compound, symmetry, system, functional, remark, result, expt.
C13H15NO4, P-1, -, r2SCAN+rVV10, -, average QTAIM atomic volume of C 9.2 Å^3; average QTAIM atomic volume of H 6.5 Å^3; average QTAIM atomic volume of O 14.4 Å^3; average QTAIM atomic volume of N 14.5 Å^3, -
Ba3Ca4, I4/mmm, -, r²SCAN, -, computed band gap 0.00 eV, -
Ga4In2PAs5, Pmm2, "-3.6% uniaxial strain along [001], other dimensions held", SevenNet-l3i5+D3(BJ) (machine-learned potential), -, min. optical phonon freq. at Γ (imag. as negative) 46.01 cm-1, -
GaLaBa2S5, Cmc2_1, -, r2SCAN+rVV10, -, C44 18.4 GPa; C55 35.8 GPa; C66 26.7 GPa, -
RbFrH2, P4/mmm, -, r2SCAN+rVV10, -, electric field gradient (EFG) Vzz at francium nuclei 0.137 ×10²¹ V/m²; (Vxx − Vyy)/Vzz at the Fr site 0.00; electric field gradient (EFG) Vzz at rubidium nuclei 0.33 ×10²¹ V/m²; (Vxx − Vyy)/Vzz at the Rb site 0.00; Rb quadrupolar coupling magnitude 1.07 MHz; max. NQR freq. (Rb) 0.537 MHz, -
SnRh6Cr5, Immm, -, r²SCAN, -, nearest-neighbour bond length d(Cr–Rh) 2.58 Å; nearest-neighbour bond length d(Rh–Sn) 2.71 Å, -
RhAc2LiO6, C2/m, -, r²SCAN, -, "plasma frequency 1.18 eV; root-mean-square Fermi velocity 1.48 ×10⁵ m/s; interconnect figure of merit ρλ 57.7 ×10⁻¹⁶ Ω m²; ħω_p,min 0.94 eV; largest principal value of ωp 1.36 eV; resistivity–mean free path product along the best axis 45.2 ×10⁻¹⁶ Ω m²", -
rock-salt InAs, Fm-3m, -2% biaxial strain in the (001) plane, LDA, -, D(E) averaged from about 0.2 eV below to about 0.2 eV above EF 0.556 states/eV per atom; avg. Fermi velocity vF 8.575 10⁵ m/s, -
VI2Br, C2/m, -, r2SCAN+U+rVV10, -, in-plane hole effective mass 1.0 mₑ; density-of-states mass md* for holes 1.1 mₑ; hole effective density of states (Nv) at 300 K 3.1e+19 per cm³; E(VB) − E(VB−1) in the spin channel of the valence-band maximum 0.27 eV; energy separation between the spin-up and spin-down valence-band maxima 0.25 eV, -
amorphous Al74Y15Ti11 oxide, -, -, r2SCAN+rVV10, a learned potential made the glass, ε∞ 3.31; static permittivity εs 12.6, -
Ba2Ti6O13, C2/m, "(100) surface, ending in Ba over O, from the bulk band edges", r2SCAN+U, -, E_vac − E_VBM 2.98 eV, -
TeO2, Fdd2, -, PET-OMat-S+D3(BJ) (machine-learned potential), doubtful: it relaxed to a cell whose proportions differ from the given one's by over 8%, V/N 15.4 A^3/atom, TeO2 (P41212): volume = 14.66 Å³/atom (diffraction)
WTi2Pt, P4/mmm, -, rev-vdW-DF2, -, D(E) averaged from about 0.2 eV below to about 0.2 eV above EF 0.634 states/eV per atom; avg. Fermi velocity vF 3.919 10⁵ m/s, -
Ag2ZnSiO4(010) (Pc)/GeS(001) (Pnma) interface, -, -, r2SCAN+rVV10, -, work of separation (WoS) 0.736 J/m^2; shortest nearest-neighbour distance across the interface 1.84 Å; interface dipole Δ 0.0205 eV, -
ordered Ba0.5Ca0.5MoO4, I-4, -, TASK, doubtful, effective mass of electrons 3.74 mₑ, -
Ho3LiGe2O8F2, C2/c, -, r²SCAN, -, DOS effective mass md* of the conduction band 0.50 mₑ; conduction-band effective DOS at 300 K 8.9e+18 per cm³; energy separation between the two lowest conduction bands 1.31 eV, -